Sc$_{2}$AgGa$_{2}$ in P4/mbm, #127 | HSE06 (remark: without LO-TO splitting) | maximum zone-center phonon frequency (no LO-TO splitting): 273 cm⁻¹
ZnZrIrNi in F$\bar{4}$3m, #216 | PBEsol (remark: without LO-TO splitting) | maximum zone-center phonon frequency (no LO-TO splitting): 218 cm⁻¹
HgV2O6 in C2/m | PBEsol (remark: without LO-TO splitting) | maximum zone-center phonon frequency (no LO-TO splitting): 964 cm⁻¹
InAl2N3 in Cmc21 | r2SCAN (remark: without LO-TO splitting) | maximum zone-center phonon frequency (no LO-TO splitting): 724 cm⁻¹
AuPS$_{2}$ in Pm, #6 | PET-OMat-S+D3(BJ) (machine-learned potential) (remark: without LO-TO splitting) | maximum zone-center phonon frequency (no LO-TO splitting): 544 cm⁻¹
Ta$_{4}$ZrNbW$_{2}$Co$_{4}$ in Amm2, #38, +1.5% biaxial strain in the (001) plane | PBEsol (remark: without LO-TO splitting) | maximum zone-center phonon frequency (no LO-TO splitting): 319 cm⁻¹
SrAg$_{2}$Zn$_{2}$ in P4/nmm, #129 | PET-OMat-S (machine-learned potential) (remark: without LO-TO splitting) | maximum zone-center phonon frequency (no LO-TO splitting): 163 cm⁻¹
Sn$_{3}$Se$_{4}$Te$_{2}$ in P3m1, #156 | r2SCAN+D3(BJ) (remark: without LO-TO splitting) | maximum zone-center phonon frequency (no LO-TO splitting): 243 cm⁻¹
TiPoO$_{4}$ in Cmc2$_{1}$, #36 | r2SCANh (remark: without LO-TO splitting) | maximum zone-center phonon frequency (no LO-TO splitting): 853 cm⁻¹
Nb$_{2}$Ta$_{4}$Mo$_{3}$ in P$\bar{3}$m1, #164 | SevenNet-0 (machine-learned potential) (remark: without LO-TO splitting) | maximum zone-center phonon frequency (no LO-TO splitting): 161 cm⁻¹
NbIrCo$_{4}$ in F$\bar{4}$3m, #216 | PBEsol (remark: without LO-TO splitting) | maximum zone-center phonon frequency (no LO-TO splitting): 391 cm⁻¹
CaBi(BO$_{3}$)$_{2}$ in R$\bar{3}$, #148 | r2SCAN (remark: without LO-TO splitting) | maximum zone-center phonon frequency (no LO-TO splitting): 1206 cm⁻¹
Cd$_{2}$HgCu$_{2}$S$_{5}$ in R3m, #160 | r2SCAN (remark: without LO-TO splitting) | maximum zone-center phonon frequency (no LO-TO splitting): 310 cm⁻¹
KNaO in Cmce, #64 | PBEsol (remark: without LO-TO splitting) | maximum zone-center phonon frequency (no LO-TO splitting): 392 cm⁻¹
Ba$_{2}$GaAl in R3m, #160 | rVV10 (remark: without LO-TO splitting) | maximum zone-center phonon frequency (no LO-TO splitting): 276 cm⁻¹
BaLa$_{2}$Ta$_{2}$N$_{6}$ in I4/mmm, #139 | r2SCAN (remark: without LO-TO splitting) | maximum zone-center phonon frequency (no LO-TO splitting): 796 cm⁻¹
Li$_{2}$PtO$_{3}$ (lithium platinate) in C2/m, #12 | r2SCAN (remark: without LO-TO splitting) | maximum zone-center phonon frequency (no LO-TO splitting): 606 cm⁻¹
BeHF in I212121, -3% biaxial strain in the (100) plane | PBEsol (remark: without LO-TO splitting) | maximum zone-center phonon frequency (no LO-TO splitting): 2003 cm⁻¹
Sr$_{3}$FeSn$_{2}$O$_{9}$ in P$\bar{3}$m1, #164 | r2SCAN+U (remark: has imaginary modes; without LO-TO splitting) | maximum zone-center phonon frequency (no LO-TO splitting): 823 cm⁻¹
hcp zinc in P6$_{3}$/mmc, #194 | optB88-vdW (remark: without LO-TO splitting) | maximum zone-center phonon frequency (no LO-TO splitting): 106 cm⁻¹ [experiment: highest zone-centre phonon = 4.57 THz (hcp, 80 K, Γ3+ mode)]
MgPt$_{2}$Si$_{2}$ in C2/m, #12 | HSE06 (remark: without LO-TO splitting) | maximum zone-center phonon frequency (no LO-TO splitting): 434 cm⁻¹
MgZn2F6 in P-31m, at 16 GPa | PBEsol (remark: without LO-TO splitting) | maximum zone-center phonon frequency (no LO-TO splitting): 560 cm⁻¹
Ba$_{2}$PdO$_{3}$ in Immm, #71 | r2SCAN (remark: has imaginary modes; without LO-TO splitting) | maximum zone-center phonon frequency (no LO-TO splitting): 505 cm⁻¹
Ca$_{2}$MgAg$_{4}$Al$_{3}$ in P$\bar{4}$m2, #115 | PBEsol (remark: without LO-TO splitting) | maximum zone-center phonon frequency (no LO-TO splitting): 294 cm⁻¹
TiPtSe$_{4}$ in P$\bar{3}$m1, #164 | r2SCAN+D3(BJ) (remark: without LO-TO splitting) | maximum zone-center phonon frequency (no LO-TO splitting): 298 cm⁻¹
Zr$_{2}$AgGa in P4/mmm, #123 | HSE06 (remark: without LO-TO splitting) | maximum zone-center phonon frequency (no LO-TO splitting): 211 cm⁻¹
LaAgMo2O8 in I-4, -1.5% biaxial strain in the (001) plane | r2SCAN (remark: without LO-TO splitting) | maximum zone-center phonon frequency (no LO-TO splitting): 894 cm⁻¹
La$_{3}$MnFeS$_{7}$ in P6$_{3}$, #173 | r2SCAN (remark: without LO-TO splitting) | maximum zone-center phonon frequency (no LO-TO splitting): 378 cm⁻¹
hexagonal gallium(III) sulfide, +1% biaxial strain in the (11-20) plane | r2SCAN (remark: without LO-TO splitting) | maximum zone-center phonon frequency (no LO-TO splitting): 405 cm⁻¹ [experiment: unstrained Ga2S3 (Cc): highest zone-centre phonon = 407 cm⁻¹ (powder, Raman scattering)]
LaGeTaO6 in P-31c | PBEsol (remark: without LO-TO splitting) | maximum zone-center phonon frequency (no LO-TO splitting): 742 cm⁻¹
C14 Laves phase BaMg$_{2}$ | r2SCAN (remark: without LO-TO splitting) | maximum zone-center phonon frequency (no LO-TO splitting): 220 cm⁻¹
HfRuSi in Pnma, #62 | PET-OMat-S (machine-learned potential) (remark: without LO-TO splitting) | maximum zone-center phonon frequency (no LO-TO splitting): 396 cm⁻¹